Crystal & Space group & Case & Theory & Volume per atom [A^3/atom] & expt. \\
\hline
Sc$_{4}$IrAu$_{2}$ & R$\bar{3}$m, No. 166 & - & r²SCAN & 20.4 & - \\
NiIr & Cm & - & r²SCAN & 12.6 & - \\
Co$_{2}$WAl$_{3}$ & P$\bar{4}$m2, No. 115 & - & AM05 & 14.9 & - \\
CaY$_{3}$As$_{4}$ & P2/c, No. 13 & - & r2SCAN+rVV10 & 24.9 & - \\
Mg$_{4}$CuO$_{5}$ & I4/m, No. 87 & - & r²SCAN & 9.3 & - \\
ordered Ga$_{0.2}$Al$_{0.8}$Sb & Imm2, No. 44 & - & r²SCAN & 29.3 & - \\
BaLa$_{3}$Ga$_{4}$ & Pmmm, No. 47 & - & r2SCAN+rVV10 & 29.9 & - \\
ordered EuGa$_{0.5}$Al$_{0.5}$ & R3m, No. 160 & - & rVV10 & 28.4 & - \\
MgZnO2 & P-3m1 & -0.5% uniaxial strain along [0001] & r²SCAN & 9.5 & - \\
Ti$_{5}$S$_{4}$ & I4/m, No. 87 & - & vdW-DF3-opt1 & 16.0 & - \\
Ba$_{2}$SrCu & Cmcm, No. 63 & - & r2SCAN+rVV10 & 44.2 & - \\
LaCuO$_{2}$ & P6$_{3}$/mmc, No. 194 & - & r2SCAN+U & 18.1 & LaCuO2 (R-3m): volume 18.10 Å³/atom (diffraction) \\
La$_{2}$Ru$_{3}$Si & R$\bar{3}$m, No. 166 & - & r²SCAN & 18.4 & - \\
Sr$_{3}$PdGa$_{3}$Ge$_{2}$ & P$\bar{6}$2m, No. 189 & - & r²SCAN & 23.0 & - \\
BaSr$_{2}$PtO$_{6}$ & P2$_{1}$/c, No. 14 & - & r²SCAN & 15.7 & - \\
KBPO$_{4}$F & Cc, No. 9 & - & r²SCAN & 12.9 & - \\
Pt$_{2}$CuAl & P4mm, No. 99 & - & GGA-PBEsol & 14.0 & - \\
Y3CoGa3 & C2/m & - & r²SCAN & 21.6 & - \\
NaSrFeH$_{6}$ & F$\bar{4}$3m, No. 216 & - & r²SCAN & 10.8 & - \\
TiSn$_{7}$O$_{16}$ & Pmmm, No. 47 & - & r2SCAN+rVV10 & 11.8 & - \\
PbSnTe$_{2}$ & R3m, No. 160 & - & HSE & 34.9 & - \\
NiGe$_{2}$ & Fm$\bar{3}$m, No. 225 & - & OFR2 & 15.1 & - \\
Zr$_{2}$P$_{2}$TeSe & Imm2, No. 44 & - & GGA-PBEsol & 19.8 & - \\
Ru$_{5}$Pd$_{2}$Si$_{2}$Ge$_{2}$ & P3m1, No. 156 & - & PET-OMat-S (machine-learned potential) & 15.0 & - \\